First-principles data

Crystal & Space group & System & Functional & Volume per atom [Å3/atom] & observed \\
\hline
In6AlGaPtO8 & F-43m & - & DFT (PBEsol) & 15 & - \\
VMn$_{7}$Co$_{4}$Zn$_{2}$Ga$_{2}$ & P$\bar{4}$2m & - & DFT (r2SCAN) & 13 & - \\
Cs$_{2}$SrSn$_{2}$S$_{4}$ & C2/m & - & DFT (PBEsol) & 31 & - \\
Fe2Pt3Ag & P4/mmm & - & DFT (r2SCAN) & 15 & - \\
Ga$_{4}$BNP$_{4}$ & Cm & - & PET-OMAD-S (machine-learned potential) & 16 & - \\
ordered Rb0.5K1.5AuSb & Pm & - & r2SCAN+rVV10 & 34 & - \\
VTaC$_{2}$ & R$\bar{3}$m & - & rev-vdW-DF2 & 10 & - \\
BaPbZn$_{2}$Sb$_{2}$F$_{2}$ & P4mm & SL with (m, n) = (1, 1) & PET-MAD-S 1.6 (machine-learned potential) & 23 & - \\
AuV$_{2}$S$_{4}$ & Imm2 & - & DFT (r2SCAN) & 19 & - \\
Mg$_{2}$Zn$_{2}$S$_{3}$Te & Amm2 & -2.4% uniaxial deformation along [010] & DFT (r2SCAN) & 23 & - \\
Ba$_{2}$SnGeO$_{6}$ & R$\bar{3}$m & - & DFT (r2SCAN) & 13 & - \\
ScMo2N3 & P31 & - & DFT (r2SCAN) & 10 & - \\
TiWN$_{3}$ & Cmcm & - & DFT (r2SCAN) & 11 & - \\
Ta2CoRh3 & P-1 & - & SevenNet-0 (machine-learned potential) & 15 & - \\
Cs2TaOBrCl4 & I4mm & - & DFT (PBEsol) & 30 & - \\
CoTiO$_{3}$ & R$\bar{3}$ & - & DFT (r2SCAN) & 10 & volume 10.27 Å³/atom (diffraction) \\